First-principles data

Crystal & Space group & Case & expt. & Theory & Remark & Result \\
\hline
Rb4CdAs2 & R-3m & on the lattice of K4CdAs2 & - & PBEsol & - & Θ$_{D}$ (elastic) 139.8 K \\
ilmenite-type ZnGeO3 & R-3 & O vacancy, in the growth that favours it most & - & r²SCAN with HSE06 band edges & further charges may be stable & formation energy in the +2 charge state with the Fermi level at the valence band maximum -4.00 eV; formation energy in the +1 charge state with the Fermi level at the valence band maximum -0.79 eV; formation energy in the 0 charge state with the Fermi level at the valence band maximum 2.14 eV \\
SrH$_{2}$BrF$_{8}$ & P$\bar{1}$ & - & - & HSE06 & - & maximum absolute local magnetic moment on Br (atomic-sphere integration) 0.27 Bohr magnetons \\
Al$_{8}$Ni$_{2}$Rh$_{4}$PtIr & Imm2 & - & - & PET-OMat-S (machine-learned potential) & - & volume per atom 13.4 Å^3/atom \\
TaRu3 & P-6m2 & dilute Te solute & - & r2SCAN & it replaces Ta; with a chemical potential of -1.07 eV for the replaced atom & solution enthalpy referenced to the pure solute element -0.31 eV \\
PtK$_{2}$F$_{4}$Cl$_{2}$ & I4/mmm & - & - & PBEsol & - & formation energy per atom -1.84 eV per atom \\
vanadium borate & P2$_{1}$/m & - & VBO3 (R-3c): volume = 8.64 Å³/atom (diffraction) & r²SCAN+U & - & volume per atom 9.5 Å^3/atom \\
TlPd$_{5}$Co$_{2}$As$_{2}$ & I4/mmm & - & - & r2SCAN & - & crystallographic density D$_{x}$ 10.79 g/cc; energy relative to competing phases 74 meV/atom; cohesion energy 4.01 eV per atom; density of states at the Fermi level 0.41 per eV per atom \\
AlCo$_{3}$Mn$_{2}$ & Cmmm & - & - & r2SCAN & - & volume per atom 11.4 Å^3/atom \\
PtSrF$_{6}$ & R$\bar{3}$ & - & - & r2SCAN & - & bulk modulus 17 GPa \\
MoWB & Fmmm & - & - & r2SCAN & - & W 5d PDOS per atom integrated over occupied states 4.8; occupied W 5d band center relative to the Fermi level -3.42 eV; Mo 4d PDOS per atom integrated over occupied states 5.1; occupied Mo 4d band center relative to the Fermi level -3.29 eV; B 2p PDOS per atom integrated over occupied states 2.5; occupied B 2p band center relative to the Fermi level -4.52 eV \\
KO(111) (Cmce) covered by LiPd(10$\bar{1}$1) (P$\bar{6}$m2) & - & - & - & r²SCAN+rVV10 & this method failed a lab check: work of separation & work of separation W$_{sep}$ 0.627 J/m² \\